Simulation summary

When orthorhombic gadolinium scandium oxide (-2% uniaxial strain along [001]) is calculated with MACE-MPA-0 (machine-learned potential), the atomic volume is 12.7 Å³/atom. In experiments on unstrained GdScO3 (Pnma), the volume is 12.47 Å³/atom (diffraction).

When Al3NbO4(PO4)2 in C222_1, no. 20 is calculated with r²SCAN, the atomic volume is 17.1 Å³/atom.

We ran PBE+U on CaFeSi2O6 in C2/c, no. 15 and found that its atomic volume is 11.8 Å³/atom. Experimentally, CaFeSi2O6 (C2/c) has a volume of 11.27 Å³/atom (298 K, diffraction).

We ran r²SCAN on Na3AlV2O8 in P-3m1, no. 164 and found that its atomic volume is 12.0 Å³/atom.

When Cs2POF5 in I4mm is calculated with r²SCAN, the atomic volume is 19.6 Å³/atom.

When Sr2CN2F2 in P-3m1, no. 164 (-1% uniaxial strain along [1-100]) is calculated with WC, the atomic volume is 16.5 Å³/atom.

When SrPr2Sc2O7 in I4/mmm, no. 139 is calculated with r²SCAN, the atomic volume is 14.0 Å³/atom.

When Eu2(CO3)3 in C2 is calculated with r²SCAN, the atomic volume is 14.3 Å³/atom.

We ran GGA-PBEsol on Ni4FeGa5 in P4/mmm, no. 123 and found that its atomic volume is 11.8 Å³/atom.

We ran GGA-PBEsol on Hf3Zr2CrN6 in P2/m (-1% uniaxial strain along [100]) and found that its atomic volume is 11.0 Å³/atom.

When Sc2Fe3Sn in P-3m1, no. 164 is calculated with r²SCAN, the atomic volume is 16.7 Å³/atom.

We ran r2SCAN+rVV10 on C12H18N2O4 in P2_1, no. 4 and found that its atomic volume is 8.1 Å³/atom.

We ran r²SCAN on Cu2GeSeS2 in Cc, no. 9 and found that its atomic volume is 19.3 Å³/atom.

When AlB2-type uranium disilicide is calculated with r²SCAN, the atomic volume is 18.6 Å³/atom. Experimentally, USi2 (P6/mmm) has a volume of 20.08 Å³/atom (diffraction).

When BaIrGe2 in Cmcm, no. 63 is calculated with r²SCAN, the atomic volume is 22.9 Å³/atom.

When CsNiOs2O8 in P-1, no. 2 is calculated with r2SCAN+U, the atomic volume is 17.4 Å³/atom.

We ran r²SCAN on Zr2AsN in P6_3/mmc, no. 194 and found that its atomic volume is 15.8 Å³/atom.

When RuTaO4 in I4_1md, no. 109 is calculated with r²SCAN, the atomic volume is 11.2 Å³/atom.

We ran r2SCAN+rVV10 on PtSb2 in Pnnm (no spin) and found that its atomic volume is 23.5 Å³/atom. When PtSb2 (Pa-3) is measured, the volume is 22.28 Å³/atom (diffraction).

We ran r2SCAN+rVV10 on CsRb2Au3Sb2 in R-3m and found that its atomic volume is 33.1 Å³/atom.

We ran r2SCAN+rVV10 on HgBi2 in P-3m1, no. 164 and found that its atomic volume is 32.2 Å³/atom.

We ran r²SCAN on Sc6Pd5Au in Cmmm and found that its atomic volume is 18.1 Å³/atom.

We ran r2SCAN+U on AcFePtO6 in P312, no. 149 and found that its atomic volume is 13.6 Å³/atom.

We ran r²SCAN on Sr2Ca6IrPd in Fm-3m and found that its atomic volume is 37.1 Å³/atom.